Computed values

## CaCo<sub>6</sub>Sb<sub>4</sub> (space group No. 187)
r2SCAN meta-GGA results
volume per atom: 16.4 Å³/atom

## HfMoFe<sub>5</sub>Al<sub>3</sub> (space group No. 12)
r2SCAN meta-GGA results
volume per atom: 13.4 Å³/atom

## K<sub>2</sub>MgSnCl<sub>6</sub> (space group No. 14)
r²SCAN+rVV10 results
volume per atom: 26.7 Å³/atom

## Ru2VSi (space group Fm-3m)
MACE-MPA-0 (a learned potential that was trained on PBE), at its own relaxed structure and not DFT's results
volume per atom: 12.9 Å³/atom

## Ag<sub>3</sub>BiO<sub>4</sub> (space group No. 121)
DFT (PBEsol) results
volume per atom: 16.8 Å³/atom

## LaPt<sub>4</sub>B (space group No. 191)
r2SCAN meta-GGA results
volume per atom: 16.7 Å³/atom

## Tm<sub>2</sub>RuIr<sub>3</sub> (space group No. 194)
r2SCAN meta-GGA results
volume per atom: 17.3 Å³/atom

## Rb<sub>3</sub>LiCr<sub>2</sub>O<sub>8</sub> (space group No. 164)
r2SCAN meta-GGA results
volume per atom: 16.2 Å³/atom

## Be<sub>3</sub>BO<sub>4</sub> (space group No. 111)
HSE06 hybrid DFT results
volume per atom: 8.0 Å³/atom

## pyrite-type PbO<sub>2</sub> (space group No. 205)
r2SCAN meta-GGA results
volume per atom: 12.9 Å³/atom
experiment: PbO2 (P42/mnm): volume = 13.87 Å³/atom (diffraction)

## RuNi<sub>3</sub>Al<sub>4</sub> (space group No. 123)
PET-OMat-S (machine-learned potential) results
volume per atom: 12.4 Å³/atom

## Yb<sub>3</sub>Ir<sub>4</sub>Ge<sub>13</sub> (space group No. 223)
r2SCAN meta-GGA results
volume per atom: 18.1 Å³/atom

## Hf<sub>3</sub>ZrSb<sub>2</sub>As<sub>2</sub> (space group No. 164)
r2SCAN meta-GGA results
volume per atom: 21.8 Å³/atom

## NiAs-type IrSn
MACE-MPA-0 (machine-learned potential) results
volume per atom: 20.0 Å³/atom
experiment: volume = 19.05 Å³/atom (diffraction)

## GaAl<sub>3</sub>As<sub>4</sub> (space group No. 160), biaxial ε<sub>∥</sub> = -2%, (0001) plane
WC results
volume per atom: 22.6 Å³/atom

## BaCu2O2 (space group I41/amd)
HSE06 hybrid DFT results
volume per atom: 16.7 Å³/atom
experiment: volume = 16.48 Å³/atom (diffraction)

## YSc3Ag4 (space group P4/mmm)
r2SCAN meta-GGA results
volume per atom: 20.9 Å³/atom

## Sc<sub>2</sub>ZrO<sub>5</sub> (space group No. 62)
HSE06 hybrid DFT results
volume per atom: 12.2 Å³/atom

## Y3Rh3Ga8 (space group Immm)
r2SCAN meta-GGA results
volume per atom: 17.8 Å³/atom

## Zn<sub>3</sub>(PO<sub>4</sub>)<sub>2</sub>·8H<sub>2</sub>O (space group No. 12)
r²SCAN+rVV10 results
volume per atom: 7.8 Å³/atom

## Ga<sub>6</sub>AlN<sub>7</sub> (space group No. 160)
r2SCAN meta-GGA results
volume per atom: 11.2 Å³/atom

## Y<sub>6</sub>BiP<sub>2</sub>Te<sub>3</sub> (space group No. 12)
r²SCAN+rVV10 results
volume per atom: 27.2 Å³/atom

## SiGe<sub>2</sub> (space group No. 20)
SevenNet-0 (machine-learned potential) results
volume per atom: 21.2 Å³/atom

## ZnCN2 (space group C2/m)
r2SCAN meta-GGA results
volume per atom: 10.6 Å³/atom
experiment: ZnCN2 (I-42d): volume = 13.16 Å³/atom (293 K, diffraction)

## C<sub>5</sub>H<sub>7</sub>NO<sub>3</sub> (space group No. 43)
r²SCAN+rVV10 results
volume per atom: 8.9 Å³/atom
experiment: volume = 9.82 Å³/atom (294 K, diffraction)

## La<sub>3</sub>AuGa<sub>2</sub> (space group No. 123)
DFT-LDA results
volume per atom: 24.7 Å³/atom

## Cu<sub>3</sub>SbS<sub>4</sub> (space group No. 38), Imm2-ordered
r2SCAN meta-GGA results
remark: doubtful: a label or description may not fit the structure that was computed
volume per atom: 18.6 Å³/atom
experiment: Cu3SbS4 (I-42m): volume = 19.55 Å³/atom (diffraction)

## SrAuScS<sub>3</sub> (space group No. 62)
r2SCAN meta-GGA results
volume per atom: 21.7 Å³/atom

## Sn2Cd3S2Te3 (space group R-3m)
PET-MAD-S 1.6 (machine-learned potential) results
remark: doubtful: the cell's symmetry or starting geometry may have kept it from a lower structure
volume per atom: 26.5 Å³/atom

## SrVSb<sub>2</sub> (space group No. 166)
r2SCAN meta-GGA results
volume per atom: 28.0 Å³/atom

## MgCdHgS<sub>3</sub> (space group No. 21)
DFT (PBEsol) results
volume per atom: 24.2 Å³/atom

## FePtO<sub>2</sub> (space group No. 166)
r²SCANh results
volume per atom: 11.4 Å³/atom